First-principles data

Al₃Si₅N₉O (Pbcm)
functional: DFT-PBEsol
formation energy: -1.17 eV per atom

C₅H₁₁KO₈S (P2₁)
functional: r2SCAN+rVV10 and r2SCAN
electron Frohlich coupling: 3.79
electron polaron binding: 167 meV
electron polaron mass: 2.7 m_e
hole Frohlich coupling: 10.8
mean longitudinal polar phonon: 42 meV

ZnAg₂SiSe₄ (I4̄), selenium-site vacancy
functional: r2SCAN with HSE06 band edges
transition level above valence band (+2/0): 0.58 eV
transition level below conduction band (+2/0): 1.39 eV

PaKBr₅ (C2/c)
functional: r2SCAN+rVV10
energy above hull: 67 meV/atom
cohesive energy: 3.91 eV/atom
density: 4.37 g/cm³
formation energy with spin-orbit coupling: -1.736 eV/atom

WTa₂N₃ (P3)
functional: r2SCAN+rVV10
theoretical band gap: 0.00 eV

InSc₃O₆ (Ia3̄)
functional: DFT-r2SCAN
density: 4.70 g/cm³
cohesive energy: 6.49 eV/atom

Hf₃N₄ (Pnma)
functional: DFT-PBEsol
bulk modulus: 220 GPa
measured: Hf3N4 (I-43d): bulk modulus 227 GPa (powder, compression measurements)

RhY₅Se₄ (I4/mmm)
functional: DFT-r2SCAN
colour CIELAB (L*): 55
colour CIELAB (a*): 19
colour CIELAB (b*): -11
colour CIELAB (C*): 22

PdNiTi₄ (P4/mmm)
functional: DFT-r2SCAN
quadrupole coupling size (Pd): 85.8 MHz
highest NQR line (Pd): 25.7 MHz

Pa3̄ palladium diantimonide (100) on a Fm3̄m barium sulfide (100) substrate
functional: r2SCAN+rVV10
shortest distance across: 2.95 Å
interface dipole: 2.08 eV

Be₁₀O₇N₂(112̄0) (P3m1)
functional: DFT-r2SCAN
surface ionization energy: 5.57 eV

Mg5Ga5Al2 (C2/m)
functional: DFT-r2SCAN
elastic constant (C11): 72.9 GPa
elastic constant (C12): 50.4 GPa
elastic constant (C13): 38.7 GPa
elastic constant (C22): 87.0 GPa
elastic constant (C23): 49.9 GPa
elastic constant (C33): 77.7 GPa

BaPdO₅As (C2/c)
functional: DFT-r2SCAN
magnetic moment: 0.00 μB per atom

In₂Nb₃C (P4₁32)
functional: PBEsol+DMFT at 600 K with a fixed double counting, paramagnetic
paramagnet's gap by DMFT: 0.0 eV
mass enhancement by DMFT: 1.10
electronic heat capacity coefficient γ by DMFT, per formula unit: 4.5 mJ/(mol K²)
largest instantaneous local moment along one axis by DMFT: 1.71 μB
paramagnet's largest lasting local moment along one axis by DMFT: 0.00 μB

NiAs-type ScTe(101̄1)
functional: DFT-r2SCAN
surface energy: 0.79 J/m²

V₂Zn₄O₉ (P2₁)
functional: DFT-HSE06
electronic permittivity: 3.90
refractive index: 1.98
birefringence: 0.040
reflectance below the gap: 0.107
electronic polarisability: 21.2 Å³ per formula unit